{"compound": "ordered Mg1.75Zn0.25Sn", "space_group": "P-43m", "method": "SevenNet-0 (machine-learned potential)", "longitudinal speed of sound in a polycrystal [km/s]": 3.682, "transverse speed of sound in a polycrystal [km/s]": 1.800, "elastic Debye temperature [K]": 203.4}
{"compound": "Na2InAlSe3S", "space_group": "P1", "method": "DFT (PBEsol)", "longitudinal speed of sound in a polycrystal [km/s]": 3.299, "transverse speed of sound in a polycrystal [km/s]": 1.552, "elastic Debye temperature [K]": 173.8}
{"compound": "K2SeS", "space_group": "P63mc", "method": "DFT (PBEsol)", "longitudinal speed of sound in a polycrystal [km/s]": 3.440, "transverse speed of sound in a polycrystal [km/s]": 1.970, "elastic Debye temperature [K]": 207.4}
{"compound": "MnNiSn", "space_group": "P63/mmc", "method": "DFT (r2SCAN)", "longitudinal speed of sound in a polycrystal [km/s]": 4.313, "transverse speed of sound in a polycrystal [km/s]": 2.077, "elastic Debye temperature [K]": 280.2}
{"compound": "cubic potassium hexabromorhenate(IV)", "method": "PET-OMat-S (machine-learned potential)", "remark": "not the ground state", "longitudinal speed of sound in a polycrystal [km/s]": 2.069, "transverse speed of sound in a polycrystal [km/s]": 1.064, "elastic Debye temperature [K]": 109.9}
{"compound": "AuPdPt10", "space_group": "C2/m", "method": "DFT (r2SCAN)", "longitudinal speed of sound in a polycrystal [km/s]": 3.997, "transverse speed of sound in a polycrystal [km/s]": 1.622, "elastic Debye temperature [K]": 219.6}
{"compound": "ordered Ba1.5Sr1.5Zn", "space_group": "Immm", "method": "hybrid DFT (HSE06)", "longitudinal speed of sound in a polycrystal [km/s]": 2.723, "transverse speed of sound in a polycrystal [km/s]": 1.649, "elastic Debye temperature [K]": 150.7}
{"compound": "NiScLiSi", "space_group": "F-43m", "method": "PET-OMat-S (machine-learned potential)", "longitudinal speed of sound in a polycrystal [km/s]": 7.055, "transverse speed of sound in a polycrystal [km/s]": 4.178, "elastic Debye temperature [K]": 582.3}
{"compound": "GaAgSr", "space_group": "Imm2", "method": "DFT (PBEsol)", "longitudinal speed of sound in a polycrystal [km/s]": 3.652, "transverse speed of sound in a polycrystal [km/s]": 1.970, "elastic Debye temperature [K]": 228.7}
{"compound": "ZnLi2Si", "space_group": "F-43m", "method": "PET-OMAD-S (machine-learned potential)", "longitudinal speed of sound in a polycrystal [km/s]": 5.791, "transverse speed of sound in a polycrystal [km/s]": 3.460, "elastic Debye temperature [K]": 480.9}
{"compound": "vacancy-ordered double perovskite cesium hexaiodotellurate", "method": "CHGNet 0.3.0 (machine-learned potential)", "longitudinal speed of sound in a polycrystal [km/s]": 1.780, "transverse speed of sound in a polycrystal [km/s]": 0.676, "elastic Debye temperature [K]": 62.77}
{"compound": "IrGe", "space_group": "F-43m", "method": "DFT (PBEsol)", "longitudinal speed of sound in a polycrystal [km/s]": 3.743, "transverse speed of sound in a polycrystal [km/s]": 0.935, "elastic Debye temperature [K]": 116.3, "expt.": "IrGe (orthorhombic MnP-type, Pnma): Debye temperature 158 K (ceramic, calorimetric, low-temperature specific heat fit below 6 K)"}
{"compound": "Cd6S4TeSe", "space_group": "Cm", "method": "DFT (PBEsol)", "longitudinal speed of sound in a polycrystal [km/s]": 3.834, "transverse speed of sound in a polycrystal [km/s]": 1.755, "elastic Debye temperature [K]": 197.2}
{"compound": "InSr", "space_group": "Cmcm", "method": "HSE12s", "longitudinal speed of sound in a polycrystal [km/s]": 3.298, "transverse speed of sound in a polycrystal [km/s]": 1.971, "elastic Debye temperature [K]": 197.0}
{"compound": "Y4ZrSc3P4", "space_group": "C2/m", "method": "DFT (PBEsol)", "longitudinal speed of sound in a polycrystal [km/s]": 6.058, "transverse speed of sound in a polycrystal [km/s]": 3.592, "elastic Debye temperature [K]": 435.8}
{"compound": "ordered Cs0.25Rb0.5K0.25H", "space_group": "Cmmm", "method": "DFT (PBEsol)", "longitudinal speed of sound in a polycrystal [km/s]": 2.943, "transverse speed of sound in a polycrystal [km/s]": 1.790, "elastic Debye temperature [K]": 198.6}
{"compound": "LiScIrAs", "space_group": "F-43m", "method": "MACE-MPA-0 (machine-learned potential)", "longitudinal speed of sound in a polycrystal [km/s]": 5.019, "transverse speed of sound in a polycrystal [km/s]": 2.252, "elastic Debye temperature [K]": 305.2}
{"compound": "TlRhVLi", "space_group": "F-43m", "method": "PET-OMat-S+D3(BJ) (machine-learned potential)", "longitudinal speed of sound in a polycrystal [km/s]": 4.292, "transverse speed of sound in a polycrystal [km/s]": 1.686, "elastic Debye temperature [K]": 232.0}
{"compound": "AlB2-type chromium diboride", "space_group": "P6/mmm", "method": "DFT (PBEsol)", "longitudinal speed of sound in a polycrystal [km/s]": 9.191, "transverse speed of sound in a polycrystal [km/s]": 5.160, "elastic Debye temperature [K]": 879.1, "expt.": "Debye temperature 690 K (calorimetric, corrected for antiferromagnetic magnon contribution, low-temperature heat capacity)"}
{"compound": "BiTiO3", "space_group": "Pm-3m", "method": "SevenNet-0 (machine-learned potential)", "longitudinal speed of sound in a polycrystal [km/s]": 5.580, "transverse speed of sound in a polycrystal [km/s]": 2.435, "elastic Debye temperature [K]": 352.6}
{"compound": "Y4SiPTeSe", "space_group": "Imma", "system": "C2/m-ordered, unlike-pair fraction 100%", "method": "DFT (PBEsol)", "longitudinal speed of sound in a polycrystal [km/s]": 5.177, "transverse speed of sound in a polycrystal [km/s]": 3.026, "elastic Debye temperature [K]": 344.0}
{"compound": "B3 magnesium selenide", "system": "under an applied pressure of 1.5 GPa", "method": "PET-OMAD-S (machine-learned potential)", "longitudinal speed of sound in a polycrystal [km/s]": 4.484, "transverse speed of sound in a polycrystal [km/s]": 1.800, "elastic Debye temperature [K]": 206.6}